Task: estimate the DFT (r2SCAN) result for Mg2AgZn [Pmmm].
Answer: Ag 4d orbital occupancy per atom 9.9, barycentre of the filled part of the Ag 4d band referenced to the Fermi energy -5.52 eV, Zn 3d orbital occupancy per atom 10 and barycentre of the filled part of the Zn 3d band referenced to the Fermi energy -7.72 eV

Task: estimate the DFT (r2SCAN) result for C2 Ga1 Ta4 [Cmcm].
Answer: minimum Ta–C interatomic distance 2.16 Å and minimum Ta–Ga interatomic distance 2.57 Å

Task: estimate the DFT (r2SCAN) result for Ga2 In1 N3 [Cc].
Answer: electronic part of the relative permittivity (εel) 6.37, ionic part of the relative permittivity 4.91, RI 2.52, birefringence 0.018, electronic zero-frequency reflectivity R(0) 0.187 and high-frequency polarizability α∞ 11.6 Å³ per formula unit
In the lab, Ga2 In1 N3 (alloy, P63mc) shows an electronic permittivity of 5.48 (film, NIR-UV spectroscopic ellipsometry).

Task: estimate the SevenNet-l3i5 (machine-learned potential) result for Cd1 Ge1 O5 Sn1 [C2/c].
Answer: frequency of the lowest Γ-point optical mode (negative values denote imaginary frequencies) 22.09 1/cm

Task: estimate the DFT (r2SCAN) result for Ge3 O5 [Pmmn].
Answer: D_calc 4.58 g/cc, signed distance to the hull of all other phases (positive above) 170 meV/atom and cohesive energy (E_coh) 4.76 eV atom⁻¹

Task: estimate the rev-vdW-DF2 result for Cs2 La2 S3 [R-3m].
Answer: volume 36.1 Å^3/atom

Task: estimate the r²SCAN+SOC result for Ir3 Mo1 Nb4 [I4/mmm].
Answer: electronic density of states near the Fermi level (within about 0.2 eV) 0.993 states/eV per atom

Q: What does r²SCAN+rVV10 give for SrTeS3 [Pnma]?
A: The electron density-of-states effective mass is 2.2 mₑ, the effective density of states for electrons at room temperature is 8.3e+19 per cm³, the energy separation to the next conduction band is 0.00 eV, the mh is 0.83 mₑ, the density of states effective mass of holes is 1.6 mₑ and the valence-band effective DOS at room temperature is 5e+19 per cm³.

Q: What does r²SCAN+rVV10 give for Cs5 I1 P2 [I4/mcm]?
A: The calculated direct band gap is 0.63 eV and the calculated band gap with SOC is 0.36 eV.

Task: estimate the DFT (r2SCAN) result for LaP2 (lanthanum diphosphide) [Cc].
Answer: position of the strongest Raman peak 377 1/cm, percent area of the most intense Raman band 7, Raman scattering efficiency of the most intense mode 2400 ×10⁻⁹ per cm per sr, spectrally integrated Raman efficiency (all bands) 37000 ×10⁻⁹ per cm per sr and average high-frequency dielectric constant ε∞ 13.54

Q: What does WC give for Au3 Pd7 [C2/m]?
A: The electronic density of states near the Fermi level (within about 0.2 eV) is 1.317 states/eV per atom.

Task: estimate the DFT (r2SCAN) result for V5NiRu6 [Immm].
Answer: minimum V–Ru interatomic distance 2.49 Å and minimum Ni–Ru interatomic distance 2.61 Å

Q: What does DFT (r2SCAN) give for NbCrFe [Amm2]?
A: The enthalpy of formation is 0.08 eV atom⁻¹.

Task: estimate the r²SCAN shifted to the HSE06 gap result for Ag1 Cu3 S2 [Ibam].
Answer: real part of the refractive index for E ∥ a at 589 nm 2.90, refractive index for 589 nm light polarised parallel to the b-axis 2.77 and n (E ∥ c, λ = 589 nm) 3.01

Q: What does DFT-LDA give for C1 Mn2 [I4/mcm]?
A: The magnetic moment is 0.22 μB/atom.

Task: estimate the r²SCAN+rVV10 with HSE06 band edges result for Pna21 CdP2(110) on R-3m RbLuO2(0001).
Answer: VBO (film relative to the substrate) 0.167 eV and CBO (film relative to the substrate) -2.89 eV

Q: What does r²SCAN+D3(BJ)+SOC give for the (11-20) surface of TiAuAl [P63/mmc] (4.4 Å film)?
A: The electronic density of states near the Fermi level (within about 0.2 eV) is 1.064 states/eV per atom.

Task: estimate the DFT (r2SCAN) result for Au2 Cu1 Zn1 [P4/mmm].
Answer: C11 194 GPa, C12 109 GPa, C13 142 GPa, C33 151 GPa, C44 59.7 GPa and C66 14.7 GPa

Q: What does PET-OMat-S (machine-learned potential) give for B4 Ni1 Ti1 [Cmmm]?
A: The frequency of the lowest Γ-point optical mode (negative values denote imaginary frequencies) is 94.75 1/cm.

Q: What does DFT (PBEsol) give for Cs1 Mn1 O6 Os1 [P-31m]?
A: The electronic density of states near the Fermi level (within about 0.4 eV) is 0.393 states/eV per atom, the spin polarization near the Fermi level is 18.11 %, the largest atomic spin magnetic moment is 1.538 Bohr magnetons and the energy relative to the P312 ordering is 102.8 meV/atom.

Q: What does r²SCAN+rVV10 give for Te3 Y4 Zn1 [Cmmm]?
A: The imaginary part of the dielectric constant due to interband transitions at 3 eV is 7.3 and the imaginary part of the dielectric constant due to interband transitions at 5 eV is 8.9.

Q: What does hybrid DFT (HSE06) give for Rb2MgO2 [Ibam]?
A: The bulk modulus K is 39 GPa.

Task: estimate the r²SCAN with HSE06 band edges result for Eu_Sr in Ge1 Li2 S4 Sr1 [I-42m].
Answer: 0–0 transition energy for electron capture starting from charge state +1 2.48 eV, relaxation energy for electron capture in charge state +1 0.26 eV, free-to-bound emission peak (radiative electron capture, initial q = +1) 2.22 eV and PL FWHM (300 K, electron capture, initial charge +1) 0.27 eV

Task: estimate the r²SCAN+rVV10 result for CdC12N2H10Br2 [P-1].
Answer: minimum H–C interatomic distance 1.08 Å, minimum N–C interatomic distance 1.34 Å, dNN(C–C) 1.35 Å, minimum N–Cd interatomic distance 2.37 Å and minimum H–Br interatomic distance 2.69 Å